Simulation summary

According to r2SCAN, Ga2Nb5N4 in P-6m2 (no spin) has a calculated band gap of 0.0 eV.
According to HSE06, K3AlO3 in C2/m has a calculated band gap of 4.5 eV.
According to HSE06, a random substitutional alloy of AgIn0.233Rh0.767O2 in #166 has a calculated band gap of 2.5 eV.
According to HSE06, Cu2 Fe1 O4 in #74 has a calculated band gap of 1.5 eV.
According to PBEsol, the (001) surface of Hf2TiNi2 in Immm (12.6 Å film) has a calculated band gap of 0.0 eV.
According to r2SCAN, C2 Na2 Pd1 in #164 has a calculated band gap of 1.0 eV. As measured, it has a smallest direct gap of 2.09 eV (powder, diffuse reflectance).
According to PBEsol, ordered Al0.5In0.5Sc in #47 (on the lattice of MgSc2In) has a calculated band gap of 0.0 eV.
According to HSE06, the (001) face of Co1 Ga1 Ge1 in #129 (10.9 Å film) has a calculated band gap of 0.0 eV.
According to HSE06, Cs2HgP2S6 in R-3m has a calculated band gap of 0.0 eV.
At the HSE06 level, Ac2 Li1 O6 Pd1 in #14 shows a calculated band gap of 0.6 eV.
According to HSE06, a (10-11) thin film of Au3 Ba4 (about 9 Å thick, with La for the outermost Ba) has a calculated band gap of 0.0 eV.
According to LDA+SOC, 2H-tantalum disulfide in #194 has a calculated band gap of 0.0 eV.
At the HSE06 level, Br1 Na1 O6 Ra2 in #225 (-1% biaxial strain in the (001) plane) shows a calculated band gap of 2.9 eV.
At the HSE06 level, Ga7 Te10 in #155 shows a calculated band gap of 1.6 eV.
According to HSE06, Ca6Bi3P in C2/m has a calculated band gap of 1.2 eV.
According to HSE12s, S5 Se1 Sn1 Zr2 in #156 (at 2 GPa) has a calculated band gap of 1.1 eV.